Computed values

Mg<sub>2</sub>BaSb<sub>2</sub> (P-3m1, #164) was studied in PET-OMAD-S (machine-learned potential), where its lowest Γ-point phonon frequency excluding acoustic modes (imaginary reported as negative) equals 70.36 1/cm, its coefficient of linear expansion at 300 K averaged over the three principal axes equals 13.80 ×10⁻⁶ K⁻¹, its linear thermal expansion coefficient perpendicular to the c axis at 300 K equals 4.494 ×10⁻⁶ K⁻¹, its linear expansion coefficient α<sub>∥c</sub> at 300 K equals 32.41 ×10⁻⁶ K⁻¹, its Grüneisen constant γ at 300 K equals 1.226 and its C<sub>P</sub>(T = 300 K) equals 121.35 J/(mol K). perovskite KMgF3 (Pm-3m) was studied in GGA-PBE, where its lowest Γ-point phonon frequency excluding acoustic modes (imaginary reported as negative) equals 139.8 1/cm, its coefficient of linear expansion at 300 K averaged over the three principal axes equals 19.63 ×10⁻⁶ K⁻¹, its Grüneisen constant γ at 300 K equals 1.441, its C<sub>P</sub>(T = 300 K) equals 112.00 J/(mol K) and its entropy at 298.15 K equals 127.50 J/(mol K). Experimentally, KMgF3 (Pm-3m) has a Grüneisen parameter of 1.83 (thermodynamic, from αK_T/ρC_V). wurtzite BP (P6<sub>3</sub>mc, #186) (at 4 GPa) was studied in GGA-PBEsol, where its lowest Γ-point phonon frequency excluding acoustic modes (imaginary reported as negative) equals 207.8 1/cm, its coefficient of linear expansion at 300 K averaged over the three principal axes equals 2.430 ×10⁻⁶ K⁻¹, its linear thermal expansion coefficient perpendicular to the c axis at 300 K equals 2.356 ×10⁻⁶ K⁻¹, its linear expansion coefficient α<sub>∥c</sub> at 300 K equals 2.578 ×10⁻⁶ K⁻¹, its Grüneisen constant γ at 300 K equals 0.636 and its C<sub>P</sub>(T = 300 K) equals 28.82 J/(mol K). Experiment gives BP (F-43m) at ambient pressure a linear thermal expansion coefficient of 2.9 10⁻⁶/K (293 K) and a linear thermal expansion coefficient of 3 10⁻⁶/K (300 K). Experiment gives BP (cubic, F-43m) at ambient pressure a heat capacity of 29.6 J/(mol K). Experiment gives BP (zinc blende, F-43m) at ambient pressure a linear thermal expansion coefficient of 3.2 10⁻⁶/K (300 K, single-crystal XRD plus neutron powder diffraction). Within GGA-PBEsol, TaSi<sub>2</sub>C<sub>3</sub> (I-4m2, #119) is found to have a lowest Γ-point phonon frequency excluding acoustic modes (imaginary reported as negative) of 145.4 1/cm, a C<sub>P</sub>(T = 300 K) of 99.06 J/(mol K) and an entropy at 298.15 K of 94.92 J/(mol K). AlB2-type TiB<sub>2</sub> (P6/mmm, #191) was studied in GGA-PBEsol, where its lowest Γ-point phonon frequency excluding acoustic modes (imaginary reported as negative) equals 525.4 1/cm, its coefficient of linear expansion at 300 K averaged over the three principal axes equals 4.646 ×10⁻⁶ K⁻¹, its linear thermal expansion coefficient perpendicular to the c axis at 300 K equals 3.498 ×10⁻⁶ K⁻¹, its linear expansion coefficient α<sub>∥c</sub> at 300 K equals 6.943 ×10⁻⁶ K⁻¹, its Grüneisen constant γ at 300 K equals 1.277 and its C<sub>P</sub>(T = 300 K) equals 43.71 J/(mol K). Measurements on it find a linear thermal expansion coefficient of 8.1 10⁻⁶/K (298 to 1573 K), a linear thermal expansion coefficient of 6.6 10⁻⁶/K (hexagonal, in the basal plane, 298 to 1273 K), a linear thermal expansion coefficient of 8.6 10⁻⁶/K (hexagonal, along c, 298 to 1273 K) and a heat capacity of 10.58 cal/(mol K) (298 K). Ga<sub>2</sub>RhLi (Fm-3m, #225) was studied in PET-OMAD-S (machine-learned potential), where its lowest Γ-point phonon frequency excluding acoustic modes (imaginary reported as negative) equals 161.6 1/cm, its coefficient of linear expansion at 300 K averaged over the three principal axes equals 16.07 ×10⁻⁶ K⁻¹, its Grüneisen constant γ at 300 K equals 1.971, its C<sub>P</sub>(T = 300 K) equals 93.40 J/(mol K) and its entropy at 298.15 K equals 125.60 J/(mol K). RuTaN (P4/nmm, #129) was studied in PET-OMAD-S (machine-learned potential), where its lowest Γ-point phonon frequency excluding acoustic modes (imaginary reported as negative) equals 61.89 1/cm, its coefficient of linear expansion at 300 K averaged over the three principal axes equals 5.610 ×10⁻⁶ K⁻¹, its Grüneisen constant γ at 300 K equals 1.733, its C<sub>P</sub>(T = 300 K) equals 62.07 J/(mol K) and its entropy at 298.15 K equals 75.33 J/(mol K). Within GGA-PBEsol, PbAs<sub>2</sub>O<sub>6</sub> (P-31m, #162) is found to have a lowest Γ-point phonon frequency excluding acoustic modes (imaginary reported as negative) of 84.75 1/cm, a coefficient of linear expansion at 300 K averaged over the three principal axes of 6.955 ×10⁻⁶ K⁻¹, a Grüneisen constant γ at 300 K of 1.030, a C<sub>P</sub>(T = 300 K) of 164.34 J/(mol K) and an entropy at 298.15 K of 174.06 J/(mol K). antifluorite SnMg<sub>2</sub> (at 1 GPa) was studied in PET-OMAD-S (machine-learned potential), where its lowest Γ-point phonon frequency excluding acoustic modes (imaginary reported as negative) equals 190.6 1/cm, its coefficient of linear expansion at 300 K averaged over the three principal axes equals 16.57 ×10⁻⁶ K⁻¹, its Grüneisen constant γ at 300 K equals 1.467, its C<sub>P</sub>(T = 300 K) equals 72.24 J/(mol K) and its entropy at 298.15 K equals 104.58 J/(mol K). Measurements on SnMg2 (Fm-3m) at ambient pressure find a linear thermal expansion coefficient of 16 10⁻⁶/K (300 K), a Grüneisen parameter of 1.27 (high-temperature value, thermal expansion), a heat capacity of 72.5 J/(mol K) (300 K) and a standard entropy of 24.25 cal/(mol K) (298 K). Within GGA-PBEsol, InPtLi<sub>2</sub> (F-43m, #216) is found to have a lowest Γ-point phonon frequency excluding acoustic modes (imaginary reported as negative) of 136.7 1/cm, a coefficient of linear expansion at 300 K averaged over the three principal axes of 15.28 ×10⁻⁶ K⁻¹, a Grüneisen constant γ at 300 K of 1.553, a C<sub>P</sub>(T = 300 K) of 92.44 J/(mol K) and an entropy at 298.15 K of 127.60 J/(mol K). Within GGA-PBEsol, Cd<sub>2</sub>CaAs<sub>2</sub> (P-3m1, #164) is found to have a lowest Γ-point phonon frequency excluding acoustic modes (imaginary reported as negative) of 63.69 1/cm, a coefficient of linear expansion at 300 K averaged over the three principal axes of 15.32 ×10⁻⁶ K⁻¹, a linear thermal expansion coefficient perpendicular to the c axis at 300 K of 12.82 ×10⁻⁶ K⁻¹, a linear expansion coefficient α<sub>∥c</sub> at 300 K of 20.33 ×10⁻⁶ K⁻¹, a Grüneisen constant γ at 300 K of 1.494 and a C<sub>P</sub>(T = 300 K) of 122.90 J/(mol K). Within GGA-PBEsol, ZnCd<sub>2</sub>Se<sub>3</sub> (I-4m2, #119) is found to have a lowest Γ-point phonon frequency excluding acoustic modes (imaginary reported as negative) of 41.37 1/cm, a coefficient of linear expansion at 300 K averaged over the three principal axes of 5.270 ×10⁻⁶ K⁻¹, a Grüneisen constant γ at 300 K of 0.581, a C<sub>P</sub>(T = 300 K) of 144.06 J/(mol K) and an entropy at 298.15 K of 245.46 J/(mol K). Within PET-OMAD-S (machine-learned potential), rhombohedral Al<sub>4</sub>C<sub>3</sub> (R-3m, #166) (at 20 GPa) is found to have a lowest Γ-point phonon frequency excluding acoustic modes (imaginary reported as negative) of 154.6 1/cm, a coefficient of linear expansion at 300 K averaged over the three principal axes of 3.224 ×10⁻⁶ K⁻¹, a linear thermal expansion coefficient perpendicular to the c axis at 300 K of 3.031 ×10⁻⁶ K⁻¹, a linear expansion coefficient α<sub>∥c</sub> at 300 K of 3.610 ×10⁻⁶ K⁻¹, a Grüneisen constant γ at 300 K of 0.925 and a C<sub>P</sub>(T = 300 K) of 108.01 J/(mol K). Experimentally, Al4C3 (R-3m) at ambient pressure has a heat capacity of 116.08 J/(mol K) (298.15 K). hexagonal CdSe (at 1 GPa) was studied in GGA-PBEsol, where its lowest Γ-point phonon frequency excluding acoustic modes (imaginary reported as negative) equals 26.74 1/cm, its coefficient of linear expansion at 300 K averaged over the three principal axes equals 1.683 ×10⁻⁶ K⁻¹, its Grüneisen constant γ at 300 K equals 0.200, its C<sub>P</sub>(T = 300 K) equals 48.04 J/(mol K) and its entropy at 298.15 K equals 86.30 J/(mol K). Experiment gives CdSe (P63mc) at ambient pressure a linear thermal expansion coefficient of 3.8 10⁻⁶/K (300 K). Experiment gives CdSe (hexagonal, P63mc) at ambient pressure a standard entropy of 83.3 J/(mol K) (298 K). Experiment gives CdSe (hexagonal, point group 6mm, P63mc) at ambient pressure a heat capacity of 49.4 J/(mol K) (single crystal, 298 K). AgCuAl2 (R3m) was studied in PET-OMAD-S (machine-learned potential), where its lowest Γ-point phonon frequency excluding acoustic modes (imaginary reported as negative) equals 40.22 1/cm, its coefficient of linear expansion at 300 K averaged over the three principal axes equals 16.59 ×10⁻⁶ K⁻¹, its Grüneisen constant γ at 300 K equals 1.927, its C<sub>P</sub>(T = 300 K) equals 95.96 J/(mol K) and its entropy at 298.15 K equals 132.28 J/(mol K). Within PET-OMAD-S (machine-learned potential), hexagonal ZnS is found to have a lowest Γ-point phonon frequency excluding acoustic modes (imaginary reported as negative) of 71.43 1/cm, a coefficient of linear expansion at 300 K averaged over the three principal axes of 8.506 ×10⁻⁶ K⁻¹, a linear thermal expansion coefficient perpendicular to the c axis at 300 K of 8.646 ×10⁻⁶ K⁻¹, a linear expansion coefficient α<sub>∥c</sub> at 300 K of 8.227 ×10⁻⁶ K⁻¹, a Grüneisen constant γ at 300 K of 0.984 and a C<sub>P</sub>(T = 300 K) of 45.34 J/(mol K). Experimentally, ZnS (P63mc) has a linear thermal expansion coefficient of 6.2 10⁻⁶/K (wurtzite 2H, 298 K, average coefficient). Experimentally, ZnS (phase not stated) has a Grüneisen parameter of 0.76 (298 K). Experimentally, ZnS (sphalerite, F-43m) has a heat capacity of 11 cal/(mol K) (298 K). A15 W<sub>3</sub>Si was studied in PET-OMAD-S (machine-learned potential), where its lowest Γ-point phonon frequency excluding acoustic modes (imaginary reported as negative) equals 106.5 1/cm, its coefficient of linear expansion at 300 K averaged over the three principal axes equals 5.791 ×10⁻⁶ K⁻¹, its Grüneisen constant γ at 300 K equals 1.810, its C<sub>P</sub>(T = 300 K) equals 92.88 J/(mol K) and its entropy at 298.15 K equals 121.68 J/(mol K). Within GGA-PBEsol, CdHgS2 (R3m) is found to have a lowest Γ-point phonon frequency excluding acoustic modes (imaginary reported as negative) of 30.36 1/cm, a Grüneisen constant γ at 300 K of 0.419, a C<sub>P</sub>(T = 300 K) of 93.40 J/(mol K) and an entropy at 298.15 K of 159.16 J/(mol K). Within GGA-PBEsol, L10 CuNi is found to have a lowest Γ-point phonon frequency excluding acoustic modes (imaginary reported as negative) of 202.5 1/cm, a coefficient of linear expansion at 300 K averaged over the three principal axes of 11.69 ×10⁻⁶ K⁻¹, a Grüneisen constant γ at 300 K of 1.952, a C<sub>P</sub>(T = 300 K) of 48.56 J/(mol K) and an entropy at 298.15 K of 57.82 J/(mol K). Measurements on Cu0.5Ni0.5 (alloy, Fm-3m) find a heat capacity of 24 J/(mol K) (nominal 50/50 alloy). hcp Os (at 3 GPa) was studied in PET-OMAD-S (machine-learned potential), where its lowest Γ-point phonon frequency excluding acoustic modes (imaginary reported as negative) equals 168.9 1/cm, its coefficient of linear expansion at 300 K averaged over the three principal axes equals 3.964 ×10⁻⁶ K⁻¹, its linear thermal expansion coefficient perpendicular to the c axis at 300 K equals 2.756 ×10⁻⁶ K⁻¹, its linear expansion coefficient α<sub>∥c</sub> at 300 K equals 6.380 ×10⁻⁶ K⁻¹, its Grüneisen constant γ at 300 K equals 1.628 and its C<sub>P</sub>(T = 300 K) equals 23.64 J/(mol K). In experiments on Os (P63/mmc) at ambient pressure, the heat capacity is 24.7 J/(mol K) (298.15 K, evaluated compilation). In experiments on Os (close-packed, P63/mmc) at ambient pressure, the Grüneisen parameter is 2. In experiments on Os (hcp, P63/mmc) at ambient pressure, the linear thermal expansion coefficient is 4.7 10⁻⁶/K (average over directions) and the linear thermal expansion coefficient is 4.9 10⁻⁶/K (in the basal plane). In experiments on Os (hexagonal, P63/mmc) at ambient pressure, the linear thermal expansion coefficient is 5.8 10⁻⁶/K (along c, 298 K). Within GGA-PBEsol, ε-HfH<sub>2</sub> (I4/mmm, #139) is found to have a lowest Γ-point phonon frequency excluding acoustic modes (imaginary reported as negative) of 1091 1/cm, a coefficient of linear expansion at 300 K averaged over the three principal axes of 5.525 ×10⁻⁶ K⁻¹, a Grüneisen constant γ at 300 K of 1.342, a C<sub>P</sub>(T = 300 K) of 29.481 J/(mol K) and an entropy at 298.15 K of 40.92 J/(mol K). Within GGA-PBEsol, beta-cristobalite-type GeO2 (I-42d) is found to have a lowest Γ-point phonon frequency excluding acoustic modes (imaginary reported as negative) of 140.3 1/cm, a coefficient of linear expansion at 300 K averaged over the three principal axes of 3.591 ×10⁻⁶ K⁻¹, a Grüneisen constant γ at 300 K of 0.152, a C<sub>P</sub>(T = 300 K) of 53.40 J/(mol K) and an entropy at 298.15 K of 59.19 J/(mol K). Experimentally, GeO2 (amorphous) has a linear thermal expansion coefficient of 7 10⁻⁶/K and a Grüneisen parameter of 0.2 (293 K). Experimentally, GeO2 (phase not stated) has a heat capacity of 50 J/(mol K) and a standard entropy of 13.21 cal/(mol K) (298 K). Al<sub>2</sub>NP (P3m1, #156) was studied in GGA-PBEsol, where its lowest Γ-point phonon frequency excluding acoustic modes (imaginary reported as negative) equals 145.4 1/cm, its coefficient of linear expansion at 300 K averaged over the three principal axes equals 4.620 ×10⁻⁶ K⁻¹, its Grüneisen constant γ at 300 K equals 0.764, its C<sub>P</sub>(T = 300 K) equals 76.20 J/(mol K) and its entropy at 298.15 K equals 69.36 J/(mol K). Within PET-OMAD-S (machine-learned potential), PtS (P42/mmc) is found to have a lowest Γ-point phonon frequency excluding acoustic modes (imaginary reported as negative) of 105.4 1/cm, a coefficient of linear expansion at 300 K averaged over the three principal axes of 7.178 ×10⁻⁶ K⁻¹, a linear thermal expansion coefficient perpendicular to the c axis at 300 K of 6.159 ×10⁻⁶ K⁻¹, a linear expansion coefficient α<sub>∥c</sub> at 300 K of 9.216 ×10⁻⁶ K⁻¹, a Grüneisen constant γ at 300 K of 1.335 and a C<sub>P</sub>(T = 300 K) of 44.02 J/(mol K). Experiment gives it a heat capacity of 43.4 J/(mol K) (298.15 K).